crystal, symmetry, case, lab value, theory, remark, result
TiTaTe, "P4/nmm, no. 129", -, -, PBEsol+DMFT, -, Sommerfeld coefficient γ 5.343 mJ/(mol K²)
Ho2RhIn8, "P4/mmm, no. 123", -, -, r2SCAN, -, ΔE_hull 0.0 meV atom⁻¹; Fermi-level density of states 0.36 per eV per atom; γ_band 9.3 mJ/(mol K²); mass density 8.81 g/cc
yttrium fluoride (YF3), "P-3c1, no. 165", -, "YF3 (Pnma): standard entropy 88.72 J/(mol K) (298.15 K, calorimetric value)", "a learned potential, harmonic, on a structure that the potential relaxed and DFT didn't", -, "ω_upper/ω_lower of the lowest phonon gap (MLIP, 1 if none) 1.03; zero-point energy from a machine-learned potential 52.4 meV atom⁻¹; MLIP vibrational entropy S_vib at 298 K 89.6 J/(mol K)"
"melt-quenched amorphous Ta-Si (23 at.% Si, balance Ta)", -, -, -, r2SCAN, a learned potential made the glass, phonon contribution to the entropy at 300 K 4.22 k_B per atom; zero-point energy 32.5 meV atom⁻¹
PtCoNi2Ge2, "P4mm, no. 99", -, -, PBEsol+DMFT, -, Sommerfeld coefficient γ 14.028 mJ/(mol K²)
Y4PdTe, "Pnma, no. 62", -, -, r2SCAN, -, ΔE_hull 35 meV atom⁻¹; E_coh per atom 4.63 eV atom⁻¹; Fermi-level density of states 0.60 per eV per atom; γ_band 8.46 mJ/(mol K²); mass density 6.01 g/cc; formation energy with SOC -0.821 eV atom⁻¹
HfMoS3Te, "P3m1, no. 156", -, -, PBEsol+DMFT, -, Sommerfeld coefficient γ 7.236 mJ/(mol K²)
Ta2RuAu, "P4/nmm, no. 129", -, -, "PET-MAD, harmonic, on a structure that the potential relaxed and DFT didn't", -, "ω_upper/ω_lower of the lowest phonon gap (MLIP, 1 if none) 1; zero-point energy from a machine-learned potential 22.8 meV atom⁻¹; MLIP vibrational entropy S_vib at 298 K 165.2 J/(mol K)"
Rh2ZnGa2, "P4/mbm, no. 127", -, -, r2SCAN, -, ΔE_hull 74 meV atom⁻¹; E_coh per atom 4.16 eV atom⁻¹; Fermi-level density of states 0.35 per eV per atom; γ_band 4.15 mJ/(mol K²); mass density 9.37 g/cc
BaMg2PtGa, I4mm, -, -, r2SCAN, -, ΔE_hull 76 meV atom⁻¹; E_coh per atom 3.37 eV atom⁻¹; Fermi-level density of states 0.78 per eV per atom; γ_band 9.15 mJ/(mol K²); mass density 6.15 g/cc; formation energy with SOC -0.554 eV atom⁻¹
GdRhSi, "Pnma, no. 62", -, -, r2SCAN, -, ΔE_hull 16 meV atom⁻¹; E_coh per atom 5.74 eV atom⁻¹; Fermi-level density of states 0.46 per eV per atom; γ_band 3.24 mJ/(mol K²); mass density 8.75 g/cc
Nb2W, "I4/mmm, no. 139", -, -, PBEsol+DMFT, -, Sommerfeld coefficient γ 7.890 mJ/(mol K²)
La2Ag7Al3, "P2/m, no. 10", -, -, r2SCAN, -, ΔE_hull 4 meV atom⁻¹; E_coh per atom 3.54 eV atom⁻¹; Fermi-level density of states 0.43 per eV per atom; γ_band 12.1 mJ/(mol K²); mass density 7.55 g/cc
Sc3Sn4, "Cmcm, no. 63", -, -, r2SCAN, -, ΔE_hull 73 meV atom⁻¹; E_coh per atom 4.12 eV atom⁻¹; Fermi-level density of states 0.40 per eV per atom; γ_band 6.51 mJ/(mol K²); mass density 5.97 g/cc; formation energy with SOC -0.529 eV atom⁻¹
TiCrCo, Imma, -, -, r2SCAN, -, ΔE_hull 214 meV atom⁻¹; E_coh per atom 4.36 eV atom⁻¹; Fermi-level density of states 0.80 per eV per atom; γ_band 5.64 mJ/(mol K²); mass density 6.80 g/cc
Sc3CuO, "P4/mbm, no. 127", -, -, r2SCAN, -, ΔE_hull 77 meV atom⁻¹; E_coh per atom 5.16 eV atom⁻¹; Fermi-level density of states 0.65 per eV per atom; γ_band 7.70 mJ/(mol K²); mass density 4.44 g/cc
La3Se4, "I-43d, no. 220", -, -, r²SCAN+rVV10, -, Cv(50 K) 80.5 J/(mol K); Cv(100 K) 138.6 J/(mol K); Cv(200 K) 164.5 J/(mol K); Cv(298 K) 170.1 J/(mol K); Cv(600 K) 173.6 J/(mol K); Cv(1000 K) 174.3 J/(mol K)
K3NpSn2Se6, C2/m, -, -, r²SCAN+rVV10, -, ΔE_hull 26 meV atom⁻¹; E_coh per atom 3.75 eV atom⁻¹; Fermi-level density of states 0.32 per eV per atom; γ_band 8.9 mJ/(mol K²); mass density 5.03 g/cc; formation energy with SOC -1.175 eV atom⁻¹
La2AuZn7, "P-4m2, no. 115", -, -, r2SCAN, -, ΔE_hull 33 meV atom⁻¹; E_coh per atom 2.57 eV atom⁻¹; Fermi-level density of states 0.78 per eV per atom; γ_band 18.4 mJ/(mol K²); mass density 7.87 g/cc; formation energy with SOC -0.423 eV atom⁻¹
Ba2Pt2Ga3Sn, "Cm, no. 8", -, -, r2SCAN, -, ΔE_hull 39 meV atom⁻¹; E_coh per atom 4.19 eV atom⁻¹; Fermi-level density of states 0.50 per eV per atom; γ_band 9.52 mJ/(mol K²); mass density 8.33 g/cc; formation energy with SOC -0.780 eV atom⁻¹
Sr2Ag5Ga4, "Fmmm, no. 69", -, -, r2SCAN, -, ΔE_hull 74 meV atom⁻¹; E_coh per atom 2.92 eV atom⁻¹; Fermi-level density of states 0.38 per eV per atom; γ_band 9.8 mJ/(mol K²); mass density 6.89 g/cc
SrNi2As2, I4/mmm, -, "Sommerfeld coefficient 8.7 mJ/(mol K²) (from 0.7 to 3 K, from the heat capacity, on a single crystal)", PBEsol+DMFT, -, Sommerfeld coefficient γ 6.885 mJ/(mol K²)
PdSn4P2, "P2/m, no. 10", -, -, r²SCAN+rVV10, -, ΔE_hull 31 meV atom⁻¹; E_coh per atom 3.81 eV atom⁻¹; Fermi-level density of states 0.25 per eV per atom; γ_band 4.13 mJ/(mol K²); mass density 6.12 g/cc; formation energy with SOC -0.176 eV atom⁻¹
TaTi2O6(11-20) surface, "P-31m, no. 162", 7.4 Å film, -, PBEsol+DMFT, -, Sommerfeld coefficient γ 28.494 mJ/(mol K²)
Rh3Pd2B2, C2/m, -, -, r2SCAN, -, ΔE_hull 64 meV atom⁻¹; E_coh per atom 5.51 eV atom⁻¹; Fermi-level density of states 0.77 per eV per atom; γ_band 12.74 mJ/(mol K²); mass density 10.65 g/cc
NaRuOBr4, "C2/m, no. 12", -, -, r²SCAN+rVV10, -, ΔE_hull 66 meV atom⁻¹; E_coh per atom 3.22 eV atom⁻¹; Fermi-level density of states 0.54 per eV per atom; γ_band 8.89 mJ/(mol K²); mass density 4.63 g/cc
MgMn2Au9, P4/mmm, -, -, r2SCAN, -, ΔE_hull 39 meV atom⁻¹; E_coh per atom 3.50 eV atom⁻¹; Fermi-level density of states 0.35 per eV per atom; γ_band 10.0 mJ/(mol K²); mass density 15.35 g/cc; formation energy with SOC -0.266 eV atom⁻¹
CaPt2, "P63/mmc, no. 194", -, -, r2SCAN, -, ΔE_hull 62 meV atom⁻¹; E_coh per atom 5.44 eV atom⁻¹; Fermi-level density of states 0.46 per eV per atom; γ_band 3.27 mJ/(mol K²); mass density 12.71 g/cc; formation energy with SOC -0.936 eV atom⁻¹
nickel disulfide (NiS2), "P63mc, no. 186", -3.6% uniaxial strain along [11-20], -, PBEsol+DMFT, -, Sommerfeld coefficient γ 3.081 mJ/(mol K²)
Rb2NbF6, P-3m1, -, -, r2SCAN, -, S_vib(50 K) 45.9 J/(mol K); S_vib(100 K) 117.0 J/(mol K); S_vib(200 K) 225.0 J/(mol K); S_vib(298 K) 300.6 J/(mol K); S_vib(600 K) 447.3 J/(mol K); S_vib(1000 K) 559.8 J/(mol K)
MgAgAu2, I-4m2, -, -, r2SCAN, -, ΔE_hull 7 meV atom⁻¹; E_coh per atom 3.21 eV atom⁻¹; Fermi-level density of states 0.27 per eV per atom; γ_band 2.56 mJ/(mol K²); mass density 12.61 g/cc; formation energy with SOC -0.359 eV atom⁻¹
La2MgAu4Si3, "P-4m2, no. 115", -, -, r2SCAN, -, ΔE_hull 38 meV atom⁻¹; E_coh per atom 4.45 eV atom⁻¹; Fermi-level density of states 0.35 per eV per atom; γ_band 8.2 mJ/(mol K²); mass density 9.62 g/cc; formation energy with SOC -0.752 eV atom⁻¹